Reported measurements

- Li2In2SiSe6 (Cc, Z = 4, 296 K, diffraction): cell volume V (measured) 1103 Å³
- KBe2B3O7 (Pmn21, 52 atoms per cell, 293 K, diffraction): cell volume V (measured) 583.8 Å³
- TaFeSi (Pnma, 12 atoms per cell, powder diffraction): cell volume V (measured) 162 Å³
- Am2Hf2O7 (pyrochlore, Fd-3m, 88 atoms per cell): cell volume V (measured) 1208 Å³
- Fe2Mo (P63/mmc, Z = 4, powder): cell volume V (measured) 150.4 Å³
- NbGe2 (hexagonal, P6222, 9 atoms per cell, X-ray diffraction): cell volume V (measured) 144.8 Å³
- LuRh2 (C15, Fd-3m, 24 atoms per cell): cell volume V (measured) 405.9 Å³
- LiH6C3BrN2 (P21/c, 52 atoms per cell, 200 K, diffraction): cell volume V (measured) 648.7 Å³
- KHCS2O4F2 (P21/c, Z = 4, 294 K, diffraction): cell volume V (measured) 634.2 Å³
- ErNi3Al9 (R32, hexagonal axes, Z = 6, single crystal, 293 K, single-crystal X-ray diffraction): cell volume V (measured) 1252 Å³
- C10H6Br4Cl2HgN2 (P-4b2, 50 atoms per cell, single crystal, 293 K, single-crystal X-ray diffraction): cell volume V (measured) 778 Å³
- U2Mo (I4/mmm, Z = 2, diffraction): cell volume V (measured) 115.5 Å³
- ReSi2 (C11, I4/mmm, Z = 2): cell volume V (measured) 74.57 Å³
- MgTa2O6 (trirutile, P42/mnm, 18 atoms per cell): cell volume V (measured) 204.9 Å³
- CeMgCu2 (P63/mmc, Z = 2, polycrystal, X-ray diffraction): cell volume V (measured) 162.5 Å³
- Rb3Rh2Br9 (P63/mmc, 28 atoms per cell, laboratory powder X-ray diffraction): cell volume V (measured) 850.4 Å³